Simulation summary

r²SCAN + SOC run on BaV₂O₆ (barium metavanadate) [C222, orthorhombic], p-type conduction finished: thermopower at room temperature for a doping level of 1e+18 cm⁻³ = 662 μV K⁻¹, thermopower at room temperature for a doping level of 1e+19 cm⁻³ = 464 μV K⁻¹, thermopower at room temperature for a doping level of 1e+20 cm⁻³ = 266 μV K⁻¹, thermopower at room temperature for a doping level of 1e+21 cm⁻³ = 77 μV K⁻¹
r²SCAN run on Sc5Ir2Sn4 [Pbam] finished: mean Bader charge on scandium atoms = 1.46 e, mean Bader charge on iridium atoms = -1.91 e, mean Bader charge on tin atoms = -0.87 e
r²SCAN run on Ba2RuO3 [Immm] (remark: With all its spins parallel, the crystal lies 26 meV per spin above this order in r2SCAN, which is far less than in the model. So its spins don't follow the model, and none of these values can be relied on) finished: Weiss temperature = -457 K
GGA-PBEsol run on CuGePO [R3m, rhombohedral] finished: average volume per atom = 15.5 A^3/atom
r²SCAN run on Zn3GeF8 [Cm], (010) surface, ending in Zn3GeF8 over Zn3GeF8, from the bulk band edges finished: surface electron affinity (EA) = 2.81 eV
r²SCAN run on Li₂ZnGeS₄ [I4̄2m, tetragonal] finished: average volume per atom = 19.7 A^3/atom [experimental value: Li2ZnGeS4 (Pc): volume 19.84 Å³/atom (296 K, diffraction)]
r²SCAN+rVV10 run on amorphous Si48Se52 (remark: a learned potential made the glass; this method failed its lab check; its conductivities tend to be low) finished: thermal conductivity at 600 K from Allen-Feldman theory = 0.211 W/m·K
r²SCAN+rVV10 run on SrThP₂S₈ [P4₂/mbc, tetragonal], at 300 kelvin finished: cutoff frequency for 50% of the phonon heat transport in 100 nm grains = 34 1/cm, cutoff frequency for 90% of the phonon heat transport in 100 nm grains = 89 1/cm
r²SCAN run on VRhSn [F-43m] finished: average volume per atom = 18.1 A^3/atom
r²SCAN run on Ru₃Pt [R3̄m, rhombohedral] finished: volumetric mass density = 14.82 g/cc, signed distance to the hull of all other phases (positive above) = 29 meV per atom, crystal binding energy relative to isolated atoms = 6.13 eV atom⁻¹, total DOS at the Fermi energy = 1.00 per eV per atom
r²SCAN+rVV10 run on Tl₂CeAcS₄ [P2/m, monoclinic] finished: separation of the two highest valence bands in the VBM spin channel = 0.99 eV, energy distance to the opposite-spin VBM = 1.01 eV
r²SCAN + SOC run on TbAuGe [P63mc], electrons (remark: The undoped crystal's own electrons and holes change the coefficient by 10 μV/K or more up to 10²¹ per cm³ at 300 K, up to 10²¹ at 600 K and up to 10²¹ at 900 K, and the second set's often at heavier doping and lower temperature too. Those values hang on the overlap, and on giving electrons and holes the same relaxation time. r2SCAN can close a real gap. In the DFT code and without spin-orbit coupling, HSE06 gives these bands no gap) finished: thermopower at 600 K for a doping level of 1e+18 cm⁻³ = -24 μV K⁻¹, thermopower at 600 K for a doping level of 1e+19 cm⁻³ = -25 μV K⁻¹, thermopower at 600 K for a doping level of 1e+20 cm⁻³ = -37 μV K⁻¹, thermopower at 600 K for a doping level of 1e+21 cm⁻³ = -82 μV K⁻¹